{"formula": "InNi2La2", "sg": "#127", "xc": "r²SCAN", "one-dimensional rms displacement of La atoms at 298 K [Å]": 0.104, "one-dimensional rms displacement of Ni atoms at 298 K [Å]": 0.147, "one-dimensional rms displacement of In atoms at 298 K [Å]": 0.118}
{"formula": "strontium metagermanate (SrGeO3)", "sg": "#14", "observed": "SrGeO3 (cubic perovskite, Pm-3m): band gap = 2.8 eV", "xc": "r²SCAN", "calculated band gap Eg [eV]": 4.1}
{"formula": "Pt2RuCr", "sg": "#123", "xc": "r²SCAN", "reflectance trough wavelength [nm]": 610, "reflectance at the dip [%]": 61}
{"formula": "Zn3Pd2Ca2", "sg": "#12", "xc": "r²SCAN", "reflectivity for light of wavelength 450 nm [%]": 46, "reflectivity for light of wavelength 550 nm [%]": 64, "reflectivity for light of wavelength 633 nm [%]": 72, "reflectivity for light of wavelength 650 nm [%]": 74}
{"formula": "Sc2MgF8", "sg": "#12", "xc": "r²SCAN", "electron Fröhlich parameter αe": 10.7, "valence-band Fröhlich constant": 8.21, "averaged LO-phonon energy ELO [meV]": 66}
{"formula": "NiK2F5", "sg": "#123", "xc": "r2SCAN+U", "VB1–VB2 splitting in the spin channel of the VBM [eV]": 0.58}
{"formula": "argyrodite-type TaAg7S6", "sg": "#7", "case": "W at the Ta position", "xc": "DD-RSH-CAM", "remark": "further charges may be stable", "(+1/0) charge transition level above the VBM [eV]": 1.29, "(+1/0) charge transition level below the CBM [eV]": 0.67, "(0/-1) charge transition level above the VBM [eV]": 1.83, "(0/-1) charge transition level below the CBM [eV]": 0.14}
{"formula": "AgPdHf", "sg": "#12", "xc": "r²SCAN", "free-carrier plasma frequency [eV]": 4.30, "Fermi velocity vF (rms) [×10⁵ m/s]": 6.19, "ρ·λ [×10⁻¹⁶ Ω m²]": 17.1, "smallest intraband plasma frequency [eV]": 3.99, "ħω_p (max) [eV]": 4.50, "ρ × λ (best axis) [×10⁻¹⁶ Ω m²]": 15.8}
{"formula": "Ba3OS2", "sg": "#164", "case": "uniaxially strained by +1.6% along [1-100]", "xc": "r²SCAN", "min. optical phonon freq. at Γ (imag. as negative) [cm⁻¹]": 50.23}
{"formula": "CdPbS2", "sg": "#156", "xc": "r²SCAN", "remark": "doubtful", "hole effective mass (harmonic mean over directions) [m_e]": 0.768}
{"formula": "Ga4CaO7", "sg": "#31", "observed": "Ga4CaO7 (C2/c): volume = 13.36 Å³/atom (diffraction)", "xc": "r²SCAN", "cell volume per atom [Å^3/atom]": 14}
{"formula": "MoTa4C4", "sg": "#87", "xc": "GGA-PBEsol", "E_form [eV per atom]": -0.6}
{"formula": "In3TeF7", "sg": "Cm", "xc": "B3LYP", "calculated band gap Eg [eV]": 3.5}
{"formula": "La8Sb5Se", "sg": "#82", "xc": "r2SCAN+rVV10", "Vzz at the Se nucleus [×10²¹ V/m²]": 6.36, "ηQ(Se)": 0.00}
{"formula": "C8H12N4", "sg": "#2", "xc": "HSE06+BSE", "electron–hole binding energy of the lowest direct excitonic state [eV]": 3.662}
{"formula": "Rb2HI", "sg": "#166", "xc": "r2SCAN+rVV10", "conduction-band density-of-states effective mass [m_e]": 0.51, "Nc at 300 K [cm⁻³]": 9.1e+18, "energy offset of the second conduction band from the first [eV]": 1.45, "effective hole mass [m_e]": 8.1, "density-of-states mass md* for holes [m_e]": 19, "VB effective density of states at 300 K [cm⁻³]": 2.1e+21}
{"formula": "ZrYF7", "sg": "#4", "xc": "r²SCAN", "refractive index for light polarized at θ = 77° from z and φ = 0° from x": 1.485, "refractive index for polarisation parallel to the b-axis": 1.492, "refractive index for polarisation parallel to the c-axis": 1.497}
{"formula": "RhTaSe4", "sg": "#31", "xc": "r2SCAN+rVV10", "dNN(Ta–Se) [Å]": 2.44, "dNN(Rh–Se) [Å]": 2.48}
{"formula": "Fm-3m KF(100) on Fm-3m Rb2PbCl6(100)", "xc": "r2SCAN+rVV10 with HSE06 band edges", "valence band step from Rb2PbCl6 to KF [eV]": -0.847, "conduction band step from Rb2PbCl6 to KF [eV]": 5.28}
{"formula": "BiCsS2", "sg": "#166", "observed": "BiCsS2 (β, CsSbS2 type, P21/c): band gap = 1.43 eV", "xc": "r²SCAN", "r2SCAN band gap before spin-orbit correction [eV]": 1.63}
{"formula": "Sn2AuCuCa", "sg": "#2", "xc": "r²SCAN", "E_form [eV per atom]": -0.4}
{"formula": "Sn2RhMg2", "sg": "#12", "xc": "r²SCAN", "elastic modulus c11 [GPa]": 114, "elastic modulus c12 [GPa]": 46.9, "elastic modulus c13 [GPa]": 54.9, "elastic modulus c22 [GPa]": 74.3, "elastic modulus c23 [GPa]": 54.6, "elastic modulus c33 [GPa]": 73.7}
{"formula": "Pm2PrNa3S6", "sg": "#12", "xc": "r²SCAN", "conduction-band effective mass [m_e]": 0.55}
{"formula": "IrCuAl4", "sg": "P4/mcc", "xc": "OFR2", "cell volume per atom [Å^3/atom]": 15}